With r2SCAN meta-GGA, we obtain for FeSi (C2/m) a compression modulus of 184 GPa. In the lab, FeSi (bcc-type cubic) shows a bulk modulus of 225 GPa (300 K).
Calculations on AuGa3Sr2Zn4 (P-4m2) with r2SCAN meta-GGA yield a compression modulus of 62 GPa.
With r2SCAN meta-GGA, we obtain for antiperovskite Mn3NPd (Pm-3m) a compression modulus of 135 GPa.
With r2SCAN meta-GGA, we obtain for F2Zn (Pbcn) a compression modulus of 110 GPa. When F2Zn (P42/mnm) is measured, the bulk modulus is 105.2 GPa (adiabatic).
With MACE-MPA-0 (machine-learned potential), we obtain for Sr2Ag (Pnnm) a compression modulus of 15 GPa.
Calculations on HfTaFe (I4mm) with r2SCAN meta-GGA yield a compression modulus of 161 GPa.
With r2SCAN meta-GGA, we obtain for BiCl3O3Sr3 (Pnma) a compression modulus of 35 GPa.
With PBE0, we obtain for Al3HfIr3Mg3Zr2 (Imm2) a compression modulus of 156 GPa.
With r2SCAN meta-GGA, we obtain for Mn3Fe3BP2 (P-62m) a compression modulus of 199 GPa.
Calculations on MgSi (P21/m) with r2SCAN meta-GGA yield a compression modulus of 65 GPa.
With r2SCAN+rVV10, we obtain for In4Te3 (Pnnm) a compression modulus of 31 GPa.
With r2SCAN meta-GGA, we obtain for Ga2LaNi (Cmmm) a compression modulus of 91 GPa.
Calculations on F6Mg2Zn (Pnnm) with r2SCAN meta-GGA yield a compression modulus of 71 GPa.
Calculations on IrPtW (Imm2) with r2SCAN meta-GGA yield a compression modulus of 333 GPa.
Calculations on ScTi2Zr3 (P-62m) with r2SCAN meta-GGA yield a compression modulus of 85 GPa.
Calculations on Na6H2ClF3 (Cm) with r2SCAN meta-GGA yield a compression modulus of 34 GPa.
With r2SCAN meta-GGA, we obtain for Ag3La2Sn2 (C2/m) a compression modulus of 67 GPa.
Calculations on Bi3O12Sr5 (P-1) with r2SCAN meta-GGA yield a compression modulus of 112 GPa.
With r2SCAN meta-GGA, we obtain for Sc2HfGa5 (I4mm) a compression modulus of 96 GPa.
With PET-OMAD-S (machine-learned potential), we obtain for C6Hf5Mo (C2/m) a compression modulus of 246 GPa.
With r2SCAN meta-GGA, we obtain for HfRhPt2 (P4/mmm) a compression modulus of 250 GPa.
With r2SCAN+rVV10, we obtain for GePtTe (Pca21) a compression modulus of 125 GPa.
Calculations on L12 FePt3 (Pm-3m) with r2SCAN meta-GGA yield a compression modulus of 250 GPa.
With r2SCAN meta-GGA, we obtain for alpha-AlF3 a compression modulus of 47 GPa. In experiments on it, the bulk modulus is 53.06 GPa (powder, 295 K, diamond-anvil X-ray diffraction).
Calculations on CoCuNi2 (R-3m) with r2SCAN meta-GGA yield a compression modulus of 205 GPa.
With DFT (PBEsol), we obtain for OPb3Zr5 (P63/mcm) a compression modulus of 123 GPa.
With HSE06 hybrid DFT, we obtain for CdPtSn (F-43m) a compression modulus of 106 GPa.
With r2SCAN meta-GGA, we obtain for BBa3O7P (P63mc) a compression modulus of 69 GPa.
With r2SCAN+rVV10, we obtain for S2Te2Y3 (C2/m) a compression modulus of 57 GPa.
With DFT (PBEsol), we obtain for Cd3Cu (Pmm2) a compression modulus of 82 GPa.
With r2SCAN+U, we obtain for La5Mo2O12 (P1) a compression modulus of 136 GPa.
With BLYP, we obtain for AlB2-type VB2 (P6/mmm) a compression modulus of 260 GPa. In the lab, it shows a bulk modulus of 322 GPa.